Simulation summary

Task: estimate the PBEsol result for C$_2$HfSi (space group P$\bar{4}$m2, tetragonal) (biaxial ε$_∥$ = +1.5%, (001) plane).
Answer: θ$_D$ from the mean sound velocity 356.1 K

Q: What does r2SCAN give for AgPt$_2$Ru (space group P3m1, trigonal)?
A: The θ$_D$ from the mean sound velocity is 272.9 K.

Task: estimate the PBEsol result for K3AgBr4 (space group Pm-3m).
Answer: θ$_D$ from the mean sound velocity 167.2 K

Q: What does PBEsol give for K$_3$Na$_4$RbTe$_4$ (space group P$\bar{4}$3m, cubic)?
A: The θ$_D$ from the mean sound velocity is 136.3 K.

Q: What does PBEsol give for bct elemental tin (space group I4/mmm, tetragonal)?
A: The θ$_D$ from the mean sound velocity is 109.6 K.
In experiments on Sn (I41/amd), the Debye temperature is 200 K (calorimetric, limit T to 0 K).

Task: estimate the PET-OMAD-S (machine-learned potential) result for H$_2$MgO$_5$W (space group P$\bar{1}$, triclinic).
Answer: θ$_D$ from the mean sound velocity 350.0 K

Task: estimate the PBEsol result for GaN$_2$Y (space group P$\bar{4}$m2, tetragonal).
Answer: θ$_D$ from the mean sound velocity 341.7 K

Q: What does PBEsol give for ZrNbN (space group P3m1)?
A: The θ$_D$ from the mean sound velocity is 491.4 K.

Task: estimate the PBE result for hcp Hf (space group P63/mmc).
Answer: θ$_D$ from the mean sound velocity 243.0 K
Measurements on it find a Debye temperature of 252 K (99.96% purity).

Task: estimate the PBEsol result for AlBN$_2$ (space group P$\bar{4}$m2, tetragonal).
Answer: θ$_D$ from the mean sound velocity 1197 K

Q: What does PBEsol give for CsTe$_2$Y (space group R$\bar{3}$m, rhombohedral)?
A: The θ$_D$ from the mean sound velocity is 179.0 K.

Task: estimate the PBEsol result for hexagonal lanthanum oxysulphide (space group P$\bar{3}$m1, trigonal) (at 4 gigapascals).
Answer: θ$_D$ from the mean sound velocity 383.7 K

Task: estimate the PBEsol result for ordered Si$_{0.5}$Ge$_{0.25}$Sn$_{0.25}$ (space group P$\bar{4}$m2, tetragonal) (biaxial ε$_∥$ = +1%, (001) plane).
Answer: θ$_D$ from the mean sound velocity 369.8 K

Task: estimate the r2SCAN result for MoRuTaW (space group F$\bar{4}$3m, cubic).
Answer: θ$_D$ from the mean sound velocity 384.9 K

Q: What does PBEsol give for Al2PAs (space group R-3m)?
A: The θ$_D$ from the mean sound velocity is 456.7 K.

Task: estimate the PBEsol result for PtRu$_2$ (space group P$\bar{3}$m1, trigonal).
Answer: θ$_D$ from the mean sound velocity 455.4 K

Q: What does PBE give for CsCl-type BePd?
A: The θ$_D$ from the mean sound velocity is 411.9 K.

Q: What does PBEsol give for hexagonal close-packed elemental sodium?
A: The θ$_D$ from the mean sound velocity is 169.7 K.
In experiments on it, the Debye temperature is 159 K (hcp, calorimetric).

Q: What does PBEsol give for CoNiSi$_2$ (space group P4/mmm, tetragonal)?
A: The θ$_D$ from the mean sound velocity is 395.1 K.

Q: What does PBEsol give for ordered Zr$_{0.5}$Ti$_{0.5}$N (space group R$\bar{3}$m, rhombohedral)?
A: The θ$_D$ from the mean sound velocity is 766.5 K.

Task: estimate the PBE result for B2 CuY.
Answer: θ$_D$ from the mean sound velocity 291.0 K
In experiments on CuY (Pnma), the Debye temperature is 260 K (calorimetric, calorimetry 2-80 K).

Q: What does PBEsol give for ordered In$_{0.5}$Ga$_{0.5}$P (space group P3m1, trigonal)?
A: The θ$_D$ from the mean sound velocity is 345.4 K.

Q: What does PBEsol give for C$_3$Nb$_2$Ti (space group Immm, orthorhombic)?
A: The θ$_D$ from the mean sound velocity is 828.9 K.

Q: What does PBEsol give for C$_2$MoV (space group R3m, rhombohedral)?
A: The θ$_D$ from the mean sound velocity is 414.0 K.

Q: What does PBE give for GaN$_3$ScY (space group P3m1, trigonal)?
A: The θ$_D$ from the mean sound velocity is 572.4 K.

Q: What does PBEsol give for AlCuIr$_2$ (space group P3m1, trigonal)?
A: The θ$_D$ from the mean sound velocity is 400.1 K.

Q: What does PBE give for WAlBi (space group I4mm)?
A: The θ$_D$ from the mean sound velocity is 323.0 K.

Task: estimate the PBEsol result for AgCuIrRu (space group P3m1, trigonal).
Answer: θ$_D$ from the mean sound velocity 351.4 K

Q: What does PBEsol give for ordered Mg$_{0.5}$Zn$_{0.5}$Se (space group R3m, rhombohedral)?
A: The θ$_D$ from the mean sound velocity is 250.4 K.

Q: What does PBEsol give for α-MoB2 (space group P6/mmm)?
A: The θ$_D$ from the mean sound velocity is 780.5 K.
Measurements on MoB2 (phase not stated) find a Debye temperature of 534 K (calorimetric, low temperature, acoustic modes only convention, low-temperature heat capacity).

Q: What does PBEsol give for NbMo2 (space group P-3m1)?
A: The θ$_D$ from the mean sound velocity is 429.2 K.

Task: estimate the r2SCAN result for TaW2 (space group I4/mmm).
Answer: θ$_D$ from the mean sound velocity 340.0 K